{"compound": "Ag5Co3F12", "space_group": "P-62m, no. 189", "method": "r²SCAN+U", "site-resolved magnetic moment (Co) [μB]": 2.76}
{"compound": "TaPt9Ga2", "space_group": "P4/mmm, no. 123", "method": "r2SCAN", "shear modulus [GPa]": 86.5, "E [GPa]": 232, "Poisson's ratio σ": 0.34, "ρ [g/cm^3]": 18.9, "modulus of hydrostatic compression [GPa]": 245, "Ranganathan–Ostoja-Starzewski anisotropy index": 0.19}
{"compound": "W3Re5C8", "space_group": "P-6m2", "method": "r2SCAN", "remark": "with spin-orbit coupling", "decomposition energy ΔEd (compound minus competing phases) [meV/atom]": 152}
{"compound": "NaMgCl3", "space_group": "R-3, no. 148", "method": "r2SCAN", "bulk modulus divided by modulus of rigidity": 2.10, "longitudinal wave speed cL [km/s]": 4.79, "shear sound velocity [km/s]": 2.59, "average acoustic velocity [km/s]": 2.89, "θD [K]": 303, "minimum phonon thermal conductivity [W m⁻¹ K⁻¹]": 0.69}
{"compound": "LuZnGa3", "space_group": "I4mm, no. 107", "method": "PBEsol", "electronic density of states near the Fermi level (within about 0.2 eV) [states/eV per atom]": 0.255, "direction-averaged Drude plasma frequency [eV]": 4.924, "unscreened plasma energy in the basal plane [eV]": 5.344, "ρ0λ averaged over transport directions [10⁻¹⁶ Ω m²]": 16.99, "ρ0λ within the basal plane [10⁻¹⁶ Ω m²]": 14.95, "c-axis resistivity–mean free path product [10⁻¹⁶ Ω m²]": 23.37}
{"compound": "CaLaMgAl", "space_group": "F-43m", "method": "r2SCAN", "cell volume per atom [A^3/atom]": 29}
{"compound": "MgAuF6", "space_group": "R-3", "method": "r2SCAN", "hole effective mass mh* in the (001) plane [m_e]": 19, "effective mass of holes in the c direction [m_e]": 6.1}
{"compound": "CsAlO(TeO3)", "space_group": "Pna2_1, no. 33", "method": "r2SCAN", "heat of formation [eV atom⁻¹]": -2.1}
{"compound": "In0.875Al0.125As/In0.5625Al0.375Ga0.0625As0.75P0.25 heterojunction on a (001) InP substrate", "method": "HSE06 + spin-orbit coupling", "band offset CBM(In0.5625Al0.375Ga0.0625As0.75P0.25) − CBM(In0.875Al0.125As) [eV]": 0.447, "band offset VBM(In0.875Al0.125As) − VBM(In0.5625Al0.375Ga0.0625As0.75P0.25) [eV]": 0.307, "theoretical band gap Eg of In0.875Al0.125As [eV]": 0.600, "theoretical band gap Eg of In0.5625Al0.375Ga0.0625As0.75P0.25 [eV]": 1.354}
{"compound": "C9H14CdKN3O10", "space_group": "P-1", "method": "r²SCAN+rVV10", "bulk modulus divided by modulus of rigidity": 2.66, "longitudinal wave speed cL [km/s]": 4.33, "shear sound velocity [km/s]": 2.16, "average acoustic velocity [km/s]": 2.43, "θD [K]": 342, "minimum phonon thermal conductivity [W m⁻¹ K⁻¹]": 1.1}
{"compound": "InGa2SbAs2", "space_group": "Cm, no. 8", "method": "PET-OMAD-S (machine-learned potential)", "remark": "without LO-TO splitting", "top zone-centre optical mode [cm^-1]": 250}
{"compound": "ordered AuGa1.5Al0.5", "space_group": "P-4m2, no. 115", "method": "r2SCAN", "Al 3p PDOS per atom integrated over occupied states": 2.0, "band center ε_3p − EF of occupied Al states [eV]": -4.19}
{"compound": "TiFeP", "space_group": "Pnma, no. 62", "method": "r2SCAN", "magnetic moment per atom [Bohr magnetons per atom]": 0.0}
{"compound": "Na2MgMoO4", "space_group": "Pmn2_1, no. 31", "method": "r²SCAN+U", "max. atomic moment [μB]": 0.99, "μ0M [T]": 0.00, "energetic preference for ferromagnetism over the lowest-lying alternative ordering [meV per magnetic atom]": -25}
{"compound": "Y2TeSe2", "space_group": "Immm", "method": "HSE06+D3", "heat of formation [eV atom⁻¹]": -2.0}
{"compound": "Sr4AlNbO8", "space_group": "P21/c", "system": "O vacancy, site 4e at 0.05 0.71 0.87, in the growth that favours it most", "method": "r²SCAN with HSE06 band edges", "remark": "further charges may be stable", "charge-state 0 formation energy (EF at the VB maximum) [eV]": 1.68}
{"compound": "La4Au3In", "space_group": "Pmm2, no. 25", "method": "r2SCAN", "μ0M [T]": 0.018, "electron spin polarisation at εF [%]": 6}
{"compound": "CaAuAs", "space_group": "P6_3/mmc, no. 194", "method": "r2SCAN", "C_abs/V of a small sphere in water (400–700 nm) [μm²/μm³]": 11, "C_abs/V of a small sphere in water (700–1350 nm) [μm²/μm³]": 2.8}
{"compound": "Cs6TiS4", "space_group": "P63mc", "method": "r²SCAN+rVV10", "hole effective mass mh* in the (001) plane [m_e]": 4.9, "effective mass of holes in the c direction [m_e]": 14}
{"compound": "LaMoFe11", "space_group": "Imm2", "method": "r2SCAN", "μ0M [T]": 1.72, "electron spin polarisation at εF [%]": -8}
{"compound": "cubic Cr3B7O13Br boracite", "method": "r²SCAN+U and HSE06", "high-frequency relative permittivity": 3.37, "ionic contribution to the dielectric constant": 5.84, "refractive index": 1.83, "optical birefringence": 0.000, "reflectivity below the band gap": 0.087, "high-frequency polarizability α∞ [Å³ per formula unit]": 23.6}
{"compound": "TiNi2Si6", "space_group": "P-3m1, no. 164", "method": "PBEsol+DMFT", "largest screened d-shell local moment in the paramagnetic phase [μB]": 0.153, "maximum short-time (τ = 0) d-shell moment [μB]": 1.647, "quasiparticle mass enhancement 1/Z": 1.100}
{"compound": "Sr3P4O13", "space_group": "P-1, no. 2", "method": "r2SCAN", "distance between the nearest phosphorus and oxygen atoms [Å]": 1.49, "distance between the nearest strontium and oxygen atoms [Å]": 2.49}
{"compound": "Y7In3N2", "space_group": "Cmmm, no. 65", "method": "r2SCAN", "Y 4d PDOS per atom integrated over occupied states": 1.9, "band center ε_4d − EF of occupied Y states [eV]": -2.16, "In 5s PDOS per atom integrated over occupied states": 1.1, "band center ε_5s − EF of occupied In states [eV]": -5.78, "In 5p PDOS per atom integrated over occupied states": 2.5, "band center ε_5p − EF of occupied In states [eV]": -1.76}
{"compound": "Cs2Na2IrO4", "space_group": "C2/m, no. 12", "method": "r2SCAN", "heat of formation [eV atom⁻¹]": -1.4}
{"compound": "CaSn2O4", "space_group": "Imma, no. 74", "system": "free holes", "method": "r²SCAN + spin-orbit coupling", "thermoelectric power at 900 K and a carrier density of 1e+18 cm⁻³ [μV K⁻¹]": 703, "thermoelectric power at 900 K and a carrier density of 1e+19 cm⁻³ [μV K⁻¹]": 505, "thermoelectric power at 900 K and a carrier density of 1e+20 cm⁻³ [μV K⁻¹]": 310, "thermoelectric power at 900 K and a carrier density of 1e+21 cm⁻³ [μV K⁻¹]": 132}
{"compound": "ordered Sr0.5Ca0.5RuSi", "space_group": "P4mm, no. 99", "method": "r2SCAN", "D(EF) [per eV per atom]": 0.32}
{"compound": "Sc3Zr2S8", "space_group": "C2/m, no. 12", "method": "r2SCAN", "free-carrier plasma frequency [eV]": 1.65, "root-mean-square Fermi velocity [×10⁵ m/s]": 3.24, "product of resistivity and mean free path [×10⁻¹⁶ Ω m²]": 59.9, "ωp,min [eV]": 0.96, "largest principal value of ωp [eV]": 2.36, "ρλ along the most favorable axis [×10⁻¹⁶ Ω m²]": 29.2}
{"compound": "rock-salt BaS", "space_group": "Fm-3m, no. 225", "system": "evaluated at temperature T = 300 K", "method": "r²SCAN+rVV10", "frequency at which the normalised accumulated lattice thermal conductivity for 100 nm crystallites reaches 50% [cm^-1]": 66, "frequency at which the normalised accumulated lattice thermal conductivity for 100 nm crystallites reaches 90% [cm^-1]": 115}
{"compound": "CsPuH2F6", "space_group": "C2/c, no. 15", "method": "HSE06", "theoretical minimum direct band gap [eV]": 3.65}
{"compound": "GeSeS3", "space_group": "Pna21", "method": "r²SCAN+rVV10", "heat of formation [eV atom⁻¹]": -0.2}
{"compound": "α-VIr", "system": "-1.5% [100] uniaxial strain", "method": "PBEsol", "cell volume per atom [A^3/atom]": 13, "experiment": "unstrained VIr (Cmmm): volume 13.67 Å³/atom (diffraction)"}